* zinc blende cadmium sulfide in F-43m, #216: r2SCAN-L calculated E_gap 1.32 eV [experiment: band gap = 2.4 eV (sphalerite)]
* TiTaNb3 in C2/m: DFT-r2SCAN ε_2 at 0.5 eV excluding the intraband (Drude) term 166, ε_2 at 0.75 eV excluding the intraband (Drude) term 75, ε_2 at 1 eV excluding the intraband (Drude) term 40, ε_2 at 1.25 eV excluding the intraband (Drude) term 24, ε_2 at 1.5 eV excluding the intraband (Drude) term 16, ε_2 at 2 eV excluding the intraband (Drude) term 13
* Zr2AgGa3 in Cm, #8: DFT-r2SCAN electric field gradient V_zz at Ag 4.56 ×10²¹ V/m², EFG asymmetry parameter η at the Ag site 0.62
* Ga2Te3 (gallium(III) telluride) in Cc, #9: r2SCAN+rVV10 vibrational free energy at 50 K 22 meV/atom, vibrational free energy at 100 K 15 meV/atom, vibrational free energy at 200 K -12 meV/atom, vibrational free energy at 298 K -50 meV/atom, vibrational free energy at 600 K -211 meV/atom, vibrational free energy at 1000 K -485 meV/atom
* Fm-3m CsH(100) on Fm-3m MgO(100): r2SCAN+rVV10 with HSE06 band edges valence band discontinuity ΔE_v (positive if higher in CsH) 1.33 eV, conduction band discontinuity ΔE_c (positive if higher in CsH) -2.14 eV
* TlEu(CO3)2 in C2/c, #15: r2SCAN shifted to the HSE06 gap calculated E_onset − E_g 0.08 eV, absorption threshold for vertical transitions at α = 10 μm⁻¹ 2.27 eV, optical absorption coefficient for vertical transitions at a wavelength of 589 nm 0.00 per μm, ideal solar conversion efficiency of a 0.5 micron thick PV cell without phonon-assisted absorption 17.0 %
* ZrFePd6 in P4/mmm: DFT-r2SCAN number of electrons in occupied 4d states per Zr atom 2.8, occupied Zr 4d band center relative to the Fermi level -3.09 eV, number of electrons in occupied 3d states per Fe atom 6.3, occupied Fe 3d band center relative to the Fermi level -4.27 eV, number of electrons in occupied 4d states per Pd atom 9.3, occupied Pd 4d band center relative to the Fermi level -2.98 eV
* BaSnF6 (barium hexafluorostannate) in R-3m, #166: DFT-r2SCAN m_e* (∥ ab) 0.66 m0, electron effective mass m_e* along the c direction 0.62 m0
* LiTaF6 (lithium hexafluorotantalate) in Fm-3m, #225, same cell size and shape as LiVF6: HSE06+BSE lowest direct exciton binding energy 3.738 eV, lowest optically allowed excitonic transition energy 5.616 eV, refractive index at 589 nm including excitonic effects 1.530
* Gd(OH)2Cl in P2_1/m, #11: r2SCAN+U, at the ground state's structure Ce(III) 5d level depth below E_C (est.) 0.28 eV
* NaSi2BO6 in C2/c, #15: DFT-r2SCAN E_form -2.80 eV/atom
* alluaudite-type NaCo3(HPO4)2(PO4): DFT-HSE06 calculated E_gap 4.50 eV
* Sr2Ir4InGe3 in P-4m2, #115: DFT-r2SCAN minimum Ir–Ge interatomic distance 2.49 Å, minimum Ir–In interatomic distance 2.62 Å, minimum Sr–Ir interatomic distance 3.27 Å
* In3Ga2Sn2 in C2/m: DFT-r2SCAN E_form 0.11 eV/atom
* Sc3SnN2 in P6_3/mmc, #194: linear response in r2SCAN electron-phonon mass enhancement parameter λ at the r2SCAN level 0.17
* tetradymite (Bi2Te2S) in R-3m, #166, T = 300 K: r2SCAN+rVV10 phonon thermal conductivity (κ_ph) 2.1 W m⁻¹ K⁻¹, lattice thermal conductivity κ_l in the absence of isotopic disorder 2.1 W m⁻¹ K⁻¹, polycrystalline lattice thermal conductivity (100 nm grain size) 1.4 W m⁻¹ K⁻¹, lattice thermal diffusivity 1.6 mm²/s, C_V 1.27 MJ/(m³ K), specific-heat-weighted anharmonic phonon linewidth in percent of frequency 2.8
* Chevrel-phase KMo6S8 (11-20), terminated by S over MoS: DFT-r2SCAN electron work function 5.34 eV
* NdMoBO6 in P2_1/c, #14: r2SCAN shifted to the HSE06 gap n_∞ 2.01, high-frequency dielectric constant ε_∞ 4.03, refractive index at 589 nm 2.05, long-wavelength refractive-index anisotropy 0.010, Δn(589 nm) 0.011, Abbe number 32
* Ni3VS4 in P-43m, #215: DFT-r2SCAN ε_2 at 0.5 eV excluding the intraband (Drude) term 19, ε_2 at 0.75 eV excluding the intraband (Drude) term 18, ε_2 at 1 eV excluding the intraband (Drude) term 14, ε_2 at 1.25 eV excluding the intraband (Drude) term 5.9, ε_2 at 1.5 eV excluding the intraband (Drude) term 4.8, ε_2 at 2 eV excluding the intraband (Drude) term 8.7
* MoSi in P2_13, #198, same cell size and shape as VSi: DFT-r2SCAN electronic density of states near the Fermi level (within about 0.2 eV) 0.572 states/eV per atom
* Ac2SnTe (101) in I4_1/amd, #141: r2SCAN+rVV10 surface energy σ 0.78 J/m^2
* Li6MoN4 in P4_2/nmc, #137, electron carriers: r2SCAN with spin–orbit coupling (S²σ/τ)_max at room temperature 11 ×10¹⁰ W/(m K² s), (S²σ/τ)_max at T = 600 K 24 ×10¹⁰ W/(m K² s), (S²σ/τ)_max at T = 900 K 33 ×10¹⁰ W/(m K² s)
* MgRhSi in Pnma, #62: r2SCAN+rVV10 mean atomic volume 15.2 Å^3/atom
* MgBr2 in I-42d: DFT-PBEsol (remark: doubtful) harmonic average of the effective mass of holes over crystal directions 3.497 m0
* Cs4Pa3O10 in I4/mmm, #139, T = 600 K: DFT-r2SCAN (remark: metallic, and in good metals electrons carry most of the heat; the lattice part leaves out scattering by electrons, so may be too high) lattice thermal conductivity κ_L of an individual 100 nm crystallite along the a axis 2.0 W m⁻¹ K⁻¹, b-axis lattice thermal conductivity of a single 100 nm grain 2.0 W m⁻¹ K⁻¹, lattice thermal conductivity κ_L of an individual 100 nm crystallite along the c axis 0.58 W m⁻¹ K⁻¹
* CoAl3O6 in R3, #146: r2SCAN, with a whole hole absorption cross-section at the first O K-edge peak with a full core hole 0.518 Mb, O K-edge first-peak energy with a full core hole 531.49 eV, first-inflection energy of the oxygen K absorption edge with a full 1s core hole 531.0 eV, O K-edge XAS energy at maximum intensity, E_max (FCH) 538.3 eV
* AgRhSnS4 in Imma: DFT-r2SCAN strongest infrared line wavenumber 169 cm^-1, integrated intensity of the strongest infrared absorption band 172 km/mol, sum of IR intensities 1070 km/mol, maximum polar-mode LO frequency ω_LO 381 cm^-1
* thiospinel CuRh2S4: DFT-r2SCAN electron-phonon coupling strength 0.63, proportion of the total e-ph coupling strength λ carried by the three lowest-lying branches 36 %, critical temperature for superconductivity 3.1 K, anisotropic T_c 3.2 K, superconducting transition temperature from the McMillan formula 3.6 K, critical temperature T_c estimated with the Allen–Dynes equation 3.7 K [experiment: superconducting temperature = 4.8 K]
* R32 Ni3S2(01-12) on Cmcm KCuO2(110): r2SCAN+rVV10 shortest interfacial contact distance 1.81 Å, interfacial dipole 1.57 eV
* CuInSe2 (copper indium diselenide) in I-42m, #121: r2SCAN+rVV10 rigidity modulus 11.2 GPa, Young's modulus of elasticity 29.5 GPa, Poisson's ratio σ 0.32, D_calc 5.45 g cm⁻³, bulk modulus −V(∂P/∂V) 26.6 GPa, universal anisotropy index A^U 3.5 [experiment: CuInSe2 (I-42d): shear modulus = 21.81 GPa (polycrystal, 295 K, from pulse-echo speeds of sound), Poisson's ratio = 0.35 (polycrystal, 295 K, from pulse-echo speeds of sound); CuInSe2 (chalcopyrite, I-42d): Young's modulus = 68.8 GPa (ultrasound), density = 5.65 g/cm³, bulk modulus = 48 GPa]
* PbAt2 in R-3m, #166: r2SCAN+rVV10 electron DOS effective mass 0.26 m0, 300 K effective density of conduction-band states N_C 3.3e+18 per cm³, energy separation between the two lowest conduction bands 1.19 eV, hole mass 0.68 m0, density of states effective mass of holes 0.70 m0, valence-band effective DOS at room temperature 1.5e+19 per cm³
* ScCrRh4In2 in P4/mmm: DFT-r2SCAN plasma energy 1.40 eV, r.m.s. Fermi speed 1.60 ×10⁵ m/s, electrical resistivity times electron MFP 47.8 ×10⁻¹⁶ Ω m², minimum plasma frequency 1.35 eV, Drude plasma energy (maximum over directions) 1.43 eV, ρ_0λ along the best axis 44.0 ×10⁻¹⁶ Ω m²